hexagonal CsPbCO3F in No. 187 was studied in PET-OMat-S (machine-learned potential), where its lowest optical phonon frequency at Γ (imaginary shown as negative) equals -49.34 cm⁻¹. As measured, In0.8Ga0.2N (alloy, P63mc) has a thermal conductivity of 5.3 W/(m K) (film, 723 nm, 295 K, time-domain thermoreflectance). Within PBEsol, orthorhombic ordered In0.8Ga0.2N in No. 44 is found to have a lowest optical phonon frequency at Γ (imaginary shown as negative) of 75.88 cm⁻¹, a directionally averaged lattice thermal conductivity κL at 300 K of 54.14 W/m-K and an average lattice thermal conductivity of the isotopically pure crystal at 300 K of 55.04 W/m-K. Zr3Sc3Ru2Pt4 in I4/mmm was studied in MACE-MPA-0 (machine-learned potential), where its lowest optical phonon frequency at Γ (imaginary shown as negative) equals 34.51 cm⁻¹. TiMo4Cu in F-43m was studied in r²SCAN, where its lowest optical phonon frequency at Γ (imaginary shown as negative) equals 101.0 cm⁻¹. Within HSE06, tetragonal FePb2 in No. 136 (remark: not the ground state) is found to have a lowest optical phonon frequency at Γ (imaginary shown as negative) of -126.9 cm⁻¹. Within HSE06, tetragonal ordered ZnS0.5Se0.5 in No. 115 (at 1.5 gigapascals) is found to have a lowest optical phonon frequency at Γ (imaginary shown as negative) of 63.13 cm⁻¹. rhombohedral ordered In0.25Ga0.25Al0.5N in No. 166 was studied in r²SCAN, where its lowest optical phonon frequency at Γ (imaginary shown as negative) equals 119.9 cm⁻¹, its directionally averaged lattice thermal conductivity κL at 300 K equals 10.89 W/m-K, its κ_lat ⊥ c at 300 K equals 11.98 W/m-K, its c-axis lattice thermal conductivity at 300 K equals 8.728 W/m-K and its average lattice thermal conductivity of the isotopically pure crystal at 300 K equals 10.93 W/m-K. Bi2SiO5 in Cmc21 (-1.5% biaxial strain in the (100) plane) was studied in PBEsol, where its lowest optical phonon frequency at Γ (imaginary shown as negative) equals 61.00 cm⁻¹, its average ε∞ equals 5.055 and its directionally averaged long-wavelength refractive index equals 2.248.